First-principles data

Within DFT-r2SCAN, A-site-ordered spinel CuGaCr₄S₈ (for T = 300 K) is found to have a phonon frequency below which 50% of the heat is carried for a grain size of 100 nm of 77 1/cm and a phonon frequency below which 90% of the heat is carried for a grain size of 100 nm of 171 1/cm.
Within r²SCAN+rVV10 with HSE06 band edges, the cobalt disulfide (100) (Pa3̄)/Ca₃Ti₂O₇(100) (Cmc2₁) contact (remark: this method failed a lab check: a barrier's change between two metals on one substrate) is found to have a Schottky barrier to the conduction band of 2.71 eV and a Schottky barrier to the valence band of 1.32 eV.
Cu₂IrAl₃ (P4/mmm, no. 123) was studied in SevenNet-l3i5 (machine-learned potential), where its formation energy per atom equals -0.51 eV/atom.
CrFePd₄ (P4/mmm, no. 123) was studied in DFT-r2SCAN, where its logarithmic volume derivative of the magnetic moment equals 0.53 and its bulk modulus of elasticity equals 166 GPa.
Within DFT-r2SCAN, ZnRuO₄ (P2/c, no. 13) (for T = 600 K) is found to have a lattice thermal conductivity κ_L of 2.7 W/(m·K), a κ_lat without phonon-isotope scattering of 2.7 W/(m·K), a lattice thermal conductivity κ_L for 100 nm grains of 2.4 W/(m·K), a phonon thermal diffusivity D_ph of 0.74 mm²/s, an isochoric volumetric heat capacity of 3.61 MJ/(m³ K) and an anharmonic linewidth/frequency (heat-capacity-weighted, %) of 5.7.
LiAlAs₂O₇ (C2, no. 5) (for T = 300 K) was studied in DFT-r2SCAN, where its third-order force as a percentage of the second-order force for classical thermal displacements equals 14, its four-phonon share of heat-carrying phonon scattering in per cent equals 14 and its percentage contribution of tunneling to thermal conductivity equals 10.
Within DFT-HSE06, ZrTa₂Te₆ (C2/m, no. 12) is found to have a calculated band gap E_g of 0.00 eV.
Within r²SCAN+rVV10, LaRh(010) (Cmcm) deposited on magnesium oxide (100) (Fm3̄m) (remark: this method failed a lab check: work of separation) is found to have an interface separation energy of 0.555 J/m².
TaIr₄Al₃ (P4/mmm, no. 123) was studied in DFT-r2SCAN, where its density of states at the Fermi level equals 0.21 per eV per atom.
Holes in SrTe2F10 (C2/c) was studied in r²SCAN + spin-orbit coupling, where its highest power factor normalised by the relaxation time at 300 K equals 19 ×10¹⁰ W/(m K² s), its highest power factor normalised by the relaxation time at 600 K equals 28 ×10¹⁰ W/(m K² s) and its highest power factor normalised by the relaxation time at 900 K equals 29 ×10¹⁰ W/(m K² s).
Within DFT-r2SCAN, K₂Zr(BO₃)₂ (R3̄m, no. 166) (for T = 600 K) is found to have a median group velocity v_g of the heat carriers in the direction of maximum thermal conductivity of 2.4 km s⁻¹ and a κ-weighted median phonon lifetime for transport along the most conductive direction of 1.1 ps.
SrCa₂HgF₈ (Pmmm, no. 47) was studied in DFT-HSE06, where its calculated band gap E_g equals 5.29 eV.
Within r²SCAN+rVV10, Pt2IrTe6 (P-3m1) (no spin) is found to have a density of 10.09 g/cc, an atomisation energy per atom of 4.28 eV/atom and a D(E_F) of 0.218 per eV per atom.
Within r²SCAN+U, Mg₃₀NiVO₃₂ (P4/mmm, no. 123) is found to have an average QTAIM charge of Mg of 1.74 e, an average QTAIM charge of Ni of 1.26 e, an average QTAIM charge of V of 1.44 e and an average QTAIM charge of O of -1.72 e.
Within r²SCAN with HSE06 band edges, a Ni_{Ta} center in orthorhombic tantalum(V) nitride (frac. coords [0, 0.13, 0.56], Wyckoff symbol 8f) (remark: further charges may be stable) is found to have a (0/-) charge transition level above the VBM of 0.00 eV, a (0/-) charge transition level below the CBM of 2.23 eV, a (-/2-) charge transition level above the VBM of 1.13 eV, a (-/2-) charge transition level below the CBM of 1.11 eV, a (2-/3-) charge transition level above the VBM of 1.39 eV and a (2-/3-) charge transition level below the CBM of 0.85 eV.
The (001) surface of Pd3CuZn (Cmcm) (6.1 Å film) was studied in DFT-r2SCAN, where its electron work function equals 4.92 eV.
Within DFT-r2SCAN, a 2D sheet of AuInTe₂ is found to have an ionisation energy of 5.81 eV.
Within DFT-HSE06, B on Si's site in amorphous ZrSiO4 (mean over sites) (remark: this method failed its lab check; a learned potential made the glass) is found to have a (0/-) charge transition level above the VBM of 1.13 eV and a (0/-) charge transition level below the CBM of 4.44 eV.
Within GW (G₀W₀@r²SCAN), Rb₂LiVO₄ (Cmc2₁, no. 36) is found to have a calculated E_g^dir of 6.95 eV, a quasiparticle weight at the valence band maximum of 0.76, a spectral weight of the quasiparticle peak at the CBM of 0.76, a calculated E_g^SOC of 6.95 eV and a calculated smallest same-k valence-to-conduction gap with SOC of 6.95 eV. As measured, it has a band gap of 3.8 eV (orthorhombic Cmc21, powder, UV-vis-NIR diffuse reflectance).
Within r²SCAN+rVV10, barium zirconate (110) (Pm3̄m) deposited on barium bismuthate (101̄) (C2/m) is found to have an interface separation energy of 2.29 J/m², a shortest distance across the interface of 2.06 Å and a potential step due to the interface dipole of -0.235 eV.
Within DFT-r2SCAN, SrGeN₂ (I4̄2d, no. 122) is found to have a directional harmonic mean hole mass ⟨1/m_h*⟩⁻¹ of 1.021 mₑ.
Within r²SCAN+U, the (01-12) surface of Ba3Mn2O8 (R-3m) (ending in O over Ba) is found to have a Mn magnetic moment (topmost sites, within atomic spheres) of 1.52 Bohr magnetons.
A (101̄0) slab of La₃NiSn (P6₃/mmc, no. 194) (slab thickness = 19.2 Å) was studied in v2-sregTM, where its average DOS within approximately ±0.2 eV of the Fermi level equals 1.103 states/eV per atom.
Cu₃Au₃Zn₈ (P1̄, no. 2) was studied in DFT-r2SCAN, where its D(E_F) with spin-orbit interaction equals 0.26 per eV per atom.